| Compound | Method | Result | measured |
|---|---|---|---|
| rock-salt HfC | PBE0 | bulk modulus 248 GPa | bulk modulus = 242 GPa (room-temperature experiment of Brown et al. 1966) |
| C-type Er2Si2O7 | DFT (r2SCAN) | main component Vzz of the EFG tensor at Si 2.10 ×10²¹ V/m²; Si-site field-gradient asymmetry parameter 0.36 | - |